Computed values

r2SCAN+rVV10 gives Cs2K2BeAs2 (space group R-3m, No. 166) a cell volume per atom of 37.8 Å3/atom.
r2SCAN gives SrMg4Ni (space group Pmma, No. 51) a cell volume per atom of 24.0 Å3/atom.
r2SCAN predicts that Ca3O2(SO4) (space group Cmc21, No. 36) has a cell volume per atom of 14.6 Å3/atom.
PBEsol predicts that KLi2F3 (space group Immm, No. 71) (biaxial ε_∥ = +0.8%, (010) plane) has a cell volume per atom of 11.6 Å3/atom.
HSE06 gives Pt2CuZn (space group Pmmm, No. 47) a cell volume per atom of 13.9 Å3/atom.
MS2 predicts that rock-salt lutetium(III) nitride has a cell volume per atom of 13.2 Å3/atom. Experiment gives LuN (Fm-3m) a volume of 13.53 Å³/atom (diffraction).
PBEsol predicts that AsTaO4 (space group Pnc2, No. 30) has a cell volume per atom of 12.4 Å3/atom.
PET-OMat-S (machine-learned potential) predicts that CuGa3Sb2Se2 (space group P-4m2, No. 115) has a cell volume per atom of 26.2 Å3/atom.
r2SCAN predicts that Be2SnSiP4 (space group I-4, No. 82) has a cell volume per atom of 18.2 Å3/atom.
optB86b-vdW predicts that AlSiCN (space group Pmn21, No. 31) has a cell volume per atom of 10.5 Å3/atom.
r2SCAN+rVV10 predicts that MgCd2ZnTe4 (space group I-4) has a cell volume per atom of 32.5 Å3/atom.
HSE06 gives AlInGaAsP2 (space group C2221) a cell volume per atom of 22.9 Å3/atom.